Calculated properties

Task: estimate the r2SCAN result for In1 O4 P1 (I-4, No. 82).
Answer: V/N 17.3 Å³/atom
In experiments on In1 O4 P1 (Cmcm), the volume is 11.75 Å³/atom (diffraction).

Q: What does HSE06 give for Ca on Zr's site next to Sc on Zr's site in monoclinic ZrO2 (P21/c) (remark: the host may rearrange around Ca_Zr–Sc_Zr(-1); the host may rearrange around Ca_Zr(0))?
A: The E_bind for Ca_Zr^{0} + Sc_Zr^{-} ⇌ (Ca_Zr–Sc_Zr)^{-} (energy released on pairing) is 0.44 eV.

Task: estimate the r2SCAN+rVV10 result for Al1 Ga1 In1 Sb3 (Imm2, No. 44).
Answer: average self-force constant of In 124 N/m, average self-force constant of Ga 118 N/m, average self-force constant of Al 128 N/m and average self-force constant of Sb 143 N/m

Q: What does r2SCAN with HSE06 band edges give for a germanium self-interstitial in As4 Ge1 Na8 (Fd-3m, No. 227) (under the most favorable growth conditions for the defect)?
A: The defect formation energy with E_F halfway between the VBM and CBM is 0.65 eV.

Q: What does the RPA on a reaction (on r2SCAN's orbitals) give for Ge3 Ir1 Y3 (C2/m, No. 12)?
A: The reaction energy ΔE_r for loss of Y as a solid at the RPA level is 1.62 eV per Y atom.

Q: What does r2SCAN+rVV10 give for H7 Lu1 Mg1 Ti1 (P3m1, No. 156)?
A: The maximum atomic magnetic moment μ_max is 0.59 μB, the magnetisation μ_0M is 0.00 T, the modulus of the electron spin polarization P(E_F) is 0.00 % and the energy gain of the FM state over the most stable alternative spin configuration is -55 meV per magnetic atom.

Task: estimate the r2SCAN result for Ag1 Cu4 Pd3 (I4/mmm, No. 139).
Answer: interband contribution to ε_2 at 0.5 eV 20, interband contribution to ε_2 at 0.75 eV 29, interband contribution to ε_2 at 1 eV 40, interband contribution to ε_2 at 1.25 eV 34, interband contribution to ε_2 at 1.5 eV 26 and interband contribution to ε_2 at 2 eV 16

Q: What does r2SCAN give for Ag3 Ca4 Sn1 (R-3m, No. 166) (remark: metallic, and in good metals electrons carry most of the heat)?
A: The B/G is 1.78, the speed of sound (longitudinal) is 3.84 km s⁻¹, the shear-wave speed c_s is 2.18 km s⁻¹, the average speed of sound is 2.42 km s⁻¹, the Debye temperature (Θ_D) is 244 K and the minimum phonon thermal conductivity is 0.52 W/mK.